First-principles data

Compound, Space group, Case, experiment, Method, Result
cubic BaF12Hg4, "Im-3m, cubic", -, -, r2SCAN meta-GGA, calculated band gap with spin-orbit coupling 0.00 eV
tetragonal IrSnY2, "P4/mmm, tetragonal", -, -, r2SCAN meta-GGA, calculated band gap with spin-orbit coupling 0.00 eV
orthorhombic Ir6RuW5, "Immm, orthorhombic", -, -, r2SCAN meta-GGA, calculated band gap with spin-orbit coupling 0.00 eV
Sc6CrBi2, P-62m, -, -, r2SCAN meta-GGA, calculated band gap with spin-orbit coupling 0.00 eV
monoclinic Na3PuS6Ti2, "C2/m, monoclinic", -, -, r2SCAN meta-GGA, calculated band gap with spin-orbit coupling 0.00 eV
monoclinic AuGe3La2, "C2/m, monoclinic", -, -, r2SCAN meta-GGA, calculated band gap with spin-orbit coupling 0.00 eV
U3Ni4P4, Immm, -, -, r2SCAN meta-GGA, calculated band gap with spin-orbit coupling 0.00 eV
AlSb0.964N0.036, F-43m, random alloy, -, HSE06 hybrid DFT, calculated band gap with spin-orbit coupling 1.02 eV
hexagonal Co6PaSi4, "P-6m2, hexagonal", -, -, r2SCAN meta-GGA, calculated band gap with spin-orbit coupling 0.00 eV
La4IrAsSe2, P2/m, -, -, r2SCAN+rVV10, calculated band gap with spin-orbit coupling 0.00 eV
CdS0.9Te0.1, P63mc, random alloy, -, HSE06 hybrid DFT, calculated band gap with spin-orbit coupling 1.87 eV; calculated gap bowing 2.14 eV; bowing with spin-orbit coupling 3.05 eV
orthorhombic Bi2In4Mg, "Cmmm, orthorhombic", -, -, HSE06 hybrid DFT, calculated band gap with spin-orbit coupling 0.00 eV
MgGexSi1−xAs2 (x = 0.875), "I-42d, tetragonal", random-alloy phase, -, HSE06 hybrid DFT, calculated band gap with spin-orbit coupling 1.55 eV
InV0.5P0.5O4, Cmcm, random alloy, -, HSE06 hybrid DFT, calculated band gap with spin-orbit coupling 4.63 eV
Rb4Ce3ThS8, R-3m, -, -, r2SCAN+rVV10, calculated band gap with spin-orbit coupling 0.00 eV
hexagonal Te2Ti, "P63mc, hexagonal", -, "Te2Ti (P-3m1): band gap 0 eV (metallic, no gap)", HSE06 hybrid DFT, calculated band gap with spin-orbit coupling 0.00 eV
Sc2SbN, P4/nmm, -, -, HSE06 hybrid DFT, calculated band gap with spin-orbit coupling 0.00 eV
GexSi1−xO2 (x = 0.619), "P42/mnm, tetragonal", random-alloy phase, -, HSE06 hybrid DFT, calculated band gap with spin-orbit coupling 4.77 eV; calculated gap bowing 1.95 eV
tetragonal O6Sb2Zn, "P42/mnm, tetragonal", -, "band gap 3.31 eV (single crystal, 295 K, UV-vis absorption edge)", derived from HSE06 and from r2SCAN's bands fitted to HSE06's (with spin-orbit coupling), calculated band gap with spin-orbit coupling 2.85 eV
monoclinic La6PtTe5, "C2/m, monoclinic", -, -, HSE06 hybrid DFT, calculated band gap with spin-orbit coupling 0.00 eV
orthorhombic As3BiGa4, "Amm2, orthorhombic", -, -, HSE06 hybrid DFT, calculated band gap with spin-orbit coupling 0.00 eV
monoclinic B12Ba11Ca6MgN24, "Cm, monoclinic", -, -, HSE06 hybrid DFT, calculated band gap with spin-orbit coupling 3.31 eV
hexagonal Rh3Sn2Y, "P6mm, hexagonal", -, -, r2SCAN meta-GGA, calculated band gap with spin-orbit coupling 0.00 eV
hexagonal LaPdRhSn, "P-6m2, hexagonal", -, -, r2SCAN meta-GGA, calculated band gap with spin-orbit coupling 0.00 eV
orthorhombic MoNbTa, "Fmm2, orthorhombic", -, -, r2SCAN meta-GGA, calculated band gap with spin-orbit coupling 0.00 eV